First-principles data

Calculations on chrysoberyl (beryllium aluminate) with RPBE yield an elastic stiffness coefficient c33 of 463 GPa, an elastic stiffness coefficient c44 of 128 GPa and an elastic stiffness coefficient c66 of 122 GPa.

Calculations on hexagonal Ta4AlC3 (space group P63/mmc) with MS2 yield an elastic stiffness coefficient c33 of 396 GPa, an elastic stiffness coefficient c44 of 188 GPa and an elastic stiffness coefficient c66 of 155 GPa.

With r²SCAN, we obtain for Ba2SnBi5 (space group I4mm) (on the lattice of Ba2AlBi5) an elastic stiffness coefficient c33 of 42.68 GPa, an elastic stiffness coefficient c44 of 17.52 GPa, a Voigt-Reuss-Hill Poisson ratio ν_VRH of 0.326, a longitudinal sound velocity v_l (polycrystalline) of 2.564 km s⁻¹, a shear sound speed (polycrystalline) of 1.302 km s⁻¹ and a Debye temperature derived from elastic moduli of 133.7 K.

With revPBE, we obtain for Be3Mn4Si3O12S (space group P-43n) an elastic stiffness coefficient c33 of 153 GPa, an elastic stiffness coefficient c44 of 51.7 GPa and an elastic stiffness coefficient c66 of 51.7 GPa.

Calculations on tetragonal HfNb3N2 (space group P4mm) (with the lattice vectors of HfW3N2) with r²SCAN yield an elastic stiffness coefficient c33 of 483.4 GPa, an elastic stiffness coefficient c44 of 93.14 GPa, a Voigt-Reuss-Hill Poisson ratio ν_VRH of 0.326, a longitudinal sound velocity v_l (polycrystalline) of 6.689 km s⁻¹, a shear sound speed (polycrystalline) of 3.400 km s⁻¹ and a Debye temperature derived from elastic moduli of 487.9 K.

With vdW-DF2, we obtain for Al (space group Fm-3m) an elastic stiffness coefficient c33 of 84.2 GPa, an elastic stiffness coefficient c44 of 20.0 GPa and an elastic stiffness coefficient c66 of 20.0 GPa. In the lab, it shows a C44 of 28.5 GPa (fcc).

With r²SCAN, we obtain for C15 NbCr2 (space group Fd-3m) an elastic stiffness coefficient c33 of 312 GPa, an elastic stiffness coefficient c44 of 74.4 GPa and an elastic stiffness coefficient c66 of 74.4 GPa.

Calculations on HfTi3S3Se5 (space group P3m1) with rVV10 yield an elastic stiffness coefficient c33 of 42.63 GPa, an elastic stiffness coefficient c44 of 11.47 GPa and a Voigt-Reuss-Hill Poisson ratio ν_VRH of 0.245.

Calculations on cubic europium monoxide (space group Fm-3m) with vdW-DF2 yield an elastic stiffness coefficient c33 of 176 GPa, an elastic stiffness coefficient c44 of 51.7 GPa and an elastic stiffness coefficient c66 of 51.7 GPa. As measured, it has a C44 of 54.2 GPa (single crystal, 78 K, ultrasonic velocities).

Calculations on monoclinic lanthanum phosphate with rVV10 yield an elastic stiffness coefficient c33 of 185 GPa, an elastic stiffness coefficient c44 of 45.8 GPa and an elastic stiffness coefficient c66 of 44.3 GPa.

Calculations on Tl (space group P63/mmc) with vdW-DF-cx yield an elastic stiffness coefficient c33 of 60.6 GPa, an elastic stiffness coefficient c44 of 8.8 GPa and an elastic stiffness coefficient c66 of 4.0 GPa. In experiments on Tl (P63/mmc), the C33 is 52.8 GPa (single crystal, 300 K, ultrasonic pulse-echo), the C44 is 7.3 GPa (hexagonal, single crystal, 298 K) and the C66 is 2.7 GPa (hexagonal, single crystal, 298 K).

With PBEsol, we obtain for Ti4Ru2NiAl9 (space group P4mm) an elastic stiffness coefficient c33 of 186.1 GPa, an elastic stiffness coefficient c44 of 101.6 GPa, a Voigt-Reuss-Hill Poisson ratio ν_VRH of 0.288, a longitudinal sound velocity v_l (polycrystalline) of 6.839 km s⁻¹, a shear sound speed (polycrystalline) of 3.734 km s⁻¹ and a Debye temperature derived from elastic moduli of 507.2 K.

Calculations on hcp magnesium (space group P63/mmc) with LDA yield an elastic stiffness coefficient c33 of 71.2 GPa, an elastic stiffness coefficient c44 of 19.6 GPa and an elastic stiffness coefficient c66 of 18.3 GPa. As measured, it has a C33 of 61.4 GPa (at room temperature, on a single crystal), a C44 of 16.4 GPa (hcp, single crystal) and a C66 of 16.8 GPa ((C11-C12)/2 from experimental constants quoted from the AIP Handbook).

With PBEsol, we obtain for rhombohedral Mo4Rh (space group R-3m) an elastic stiffness coefficient c33 of 462.9 GPa, an elastic stiffness coefficient c44 of 97.00 GPa, a direction-averaged Drude plasma frequency of 5.197 eV, an intraband plasma energy for polarisation parallel to the basal plane of 4.801 eV, a direction-averaged ρλ of 8.197 10⁻¹⁶ Ω m² and a basal-plane resistivity scaling figure of merit (ρ_0λ) of 9.280 10⁻¹⁶ Ω m².

With PBEsol, we obtain for tetragonal Pt2CoAl3 (space group P4/mmm) an elastic stiffness coefficient c33 of 242.2 GPa, an elastic stiffness coefficient c44 of 91.71 GPa, a Voigt-Reuss-Hill Poisson ratio ν_VRH of 0.351, a longitudinal sound velocity v_l (polycrystalline) of 5.128 km s⁻¹, a shear sound speed (polycrystalline) of 2.457 km s⁻¹ and a Debye temperature derived from elastic moduli of 347.4 K.

With HSE06, we obtain for trigonal HfCr3Al2C2 (space group P3m1) an elastic stiffness coefficient c33 of 327.4 GPa, an elastic stiffness coefficient c44 of 162.1 GPa, a Voigt-Reuss-Hill Poisson ratio ν_VRH of 0.205, a longitudinal sound velocity v_l (polycrystalline) of 7.293 km s⁻¹, a shear sound speed (polycrystalline) of 4.443 km s⁻¹ and a Debye temperature derived from elastic moduli of 638.3 K.

With PBEsol, we obtain for hexagonal TaNi6Cu (space group P-6m2) an elastic stiffness coefficient c33 of 401.8 GPa, an elastic stiffness coefficient c44 of 69.14 GPa, a Voigt-Reuss-Hill Poisson ratio ν_VRH of 0.338, a longitudinal sound velocity v_l (polycrystalline) of 5.547 km s⁻¹, a shear sound speed (polycrystalline) of 2.742 km s⁻¹ and a Debye temperature derived from elastic moduli of 408.7 K.

Calculations on tetragonal Ag2Ni3Zn (space group P4/mmm) with HSE06 (remark: doubtful: it relaxed to a cell whose proportions differ from the given one's by over 8%) yield an elastic stiffness coefficient c33 of 152.3 GPa, an elastic stiffness coefficient c44 of 94.95 GPa, a Voigt-Reuss-Hill Poisson ratio ν_VRH of 0.343, a longitudinal sound velocity v_l (polycrystalline) of 4.576 km s⁻¹, a shear sound speed (polycrystalline) of 2.238 km s⁻¹ and a Debye temperature derived from elastic moduli of 316.5 K.

With PBEsol, we obtain for trigonal KPbTlBr6 (space group P312) an elastic stiffness coefficient c33 of 10.54 GPa, an elastic stiffness coefficient c44 of 4.37 GPa, a Voigt-Reuss-Hill Poisson ratio ν_VRH of 0.356, a longitudinal sound velocity v_l (polycrystalline) of 1.886 km s⁻¹, a shear sound speed (polycrystalline) of 0.892 km s⁻¹ and a Debye temperature derived from elastic moduli of 89.38 K.

With OFR2, we obtain for hexagonal gallium nitride an elastic stiffness coefficient c33 of 379 GPa, an elastic stiffness coefficient c44 of 90.5 GPa and an elastic stiffness coefficient c66 of 107 GPa. Experimentally, it has a C33 of 398 GPa (wurtzite), a C44 of 105 GPa (wurtzite, single crystal, bulk) and a C66 of 123 GPa.

With PBEsol, we obtain for tetragonal Zr2AgAs4 (space group P-4m2) an elastic stiffness coefficient c33 of 139.9 GPa, an elastic stiffness coefficient c44 of 48.42 GPa, a Voigt-Reuss-Hill Poisson ratio ν_VRH of 0.289, a longitudinal sound velocity v_l (polycrystalline) of 4.977 km s⁻¹, a shear sound speed (polycrystalline) of 2.712 km s⁻¹ and a Debye temperature derived from elastic moduli of 336.3 K.

With PBEsol, we obtain for tetragonal RhIn6 (space group P4/mmm) an elastic stiffness coefficient c33 of 62.28 GPa, an elastic stiffness coefficient c44 of 2.55 GPa, a Voigt-Reuss-Hill Poisson ratio ν_VRH of 0.458, a longitudinal sound velocity v_l (polycrystalline) of 2.896 km s⁻¹, a shear sound speed (polycrystalline) of 0.810 km s⁻¹ and a Debye temperature derived from elastic moduli of 96.18 K.

With optB88-vdW, we obtain for tetragonal MgLi2SiTe4 (space group I-42m) an elastic stiffness coefficient c33 of 31.47 GPa, an elastic stiffness coefficient c44 of 10.11 GPa, a Voigt-Reuss-Hill Poisson ratio ν_VRH of 0.338, a longitudinal sound velocity v_l (polycrystalline) of 3.171 km s⁻¹, a shear sound speed (polycrystalline) of 1.567 km s⁻¹ and a Debye temperature derived from elastic moduli of 167.1 K.

With r2SCAN+D4, we obtain for half-Heusler titanium cobalt antimonide an elastic stiffness coefficient c33 of 295 GPa, an elastic stiffness coefficient c44 of 77.0 GPa and an elastic stiffness coefficient c66 of 77.0 GPa.